BaPbSn [P-3m1] / r2SCAN+rVV10 / magnetic moment: 0.00 μB per atom
BTe2Ti4 [I4/m] / r2SCAN meta-GGA / magnetic moment: 0.00 μB per atom
PbSr4Te5 [I4/m] / r2SCAN+rVV10 / magnetic moment: 0.00 μB per atom
Zn2Al2O5 [I212121] / r2SCAN meta-GGA / magnetic moment: 0.00 μB per atom
(NH4)2Mn3(P2O7)2·2H2O [P2_1/c] / r2SCAN+U+rVV10 / magnetic moment: 0.14 μB per atom
Cl8Rb2V3 [C2/m] / r2SCAN+U+rVV10 / magnetic moment: 0.23 μB per atom
L10 PdAg [P4/mmm] / r2SCAN+rVV10 / magnetic moment: 0.00 μB per atom
MnTe [F-43m] / HSE06+D3 / magnetic moment: 0.00 μB per atom
UReB4 [Pbam] / r2SCAN meta-GGA / magnetic moment: 0.00 μB per atom
OY3Zr [Pm-3m] / r2SCAN meta-GGA / magnetic moment: 0.00 μB per atom
Zr2W3Si [P4332] / r2SCAN meta-GGA / magnetic moment: 0.00 μB per atom
BaPdS2 [Cmcm] / HSE06 hybrid DFT / magnetic moment: 0.00 μB per atom
TaNb2Se5 [Cmcm] / r2SCAN+rVV10 / magnetic moment: 0.00 μB per atom
MgMn2Te4 [Fd-3m] / r2SCAN+rVV10 / magnetic moment: 1.14 μB per atom
BPS4 [I-4] / r2SCAN+rVV10 / magnetic moment: 0.00 μB per atom
Au2Ta4N3 [P63/mmc] / r2SCAN meta-GGA / magnetic moment: 0.00 μB per atom
Cu2C2N3H2Br2 [C2/c] / r2SCAN meta-GGA / magnetic moment: 0.00 μB per atom
low-temperature AsLi3O4 / HSE06 hybrid DFT / magnetic moment: 0.00 μB per atom
Ba4CaHf3O12 [Im-3m] / r2SCAN meta-GGA / magnetic moment: 0.10 μB per atom
Sr3CuFe2O8 [Pmm2] / r2SCAN+U / magnetic moment: 0.00 μB per atom
La2NSb [Cmcm] / r2SCAN meta-GGA / magnetic moment: 0.00 μB per atom
F18K6TiV2 [P-3m1] / PBE+U / magnetic moment: 0.07 μB per atom
Ba4Mg3Ga2 [C2/m] / r2SCAN meta-GGA / magnetic moment: 0.07 μB per atom
Cs3Np2PaTe6 [C2/m] / r2SCAN+rVV10 / magnetic moment: 0.83 μB per atom
Fe2Ge2Y [I4/mmm] / r2SCAN meta-GGA / magnetic moment: 1.06 μB per atom
CuO8Re2 [P-1] / r2SCAN+U+rVV10 / magnetic moment: 0.09 μB per atom [experiment: CuO8Re2 (C2/m): saturation moment per atom 0.09091 μB (powder, 2 K, VSM M-H curve to 9 T)]
Ni4P7Si [R3] / r2SCAN meta-GGA / magnetic moment: 0.00 μB per atom
Co6NiPd [Fm-3m] / r2SCAN meta-GGA / magnetic moment: 1.55 μB per atom
NiSc4Te [Pnma] / r2SCAN meta-GGA / magnetic moment: 0.00 μB per atom
L12 Ni3Pt [Pm-3m] / DFT (PBEsol) / magnetic moment: 0.59 μB per atom [experiment: saturation moment per atom 0.38 μB (Cu3Au type (L1_2), ordered, annealed, ordered; extrapolated to 0 K)]
CoFeIrZn [F-43m] / r2SCAN meta-GGA / magnetic moment: 1.23 μB per atom
Ge2W [I4/mmm] / r2SCAN meta-GGA / magnetic moment: 0.00 μB per atom